Simulation summary

At the r2SCAN level, Li5ReO6 (C2/m) shows a volume per atom of 9 A^3/atom. When Li5ReO6 (C2/m) is measured, the volume is 8.70 Å³/atom (diffraction).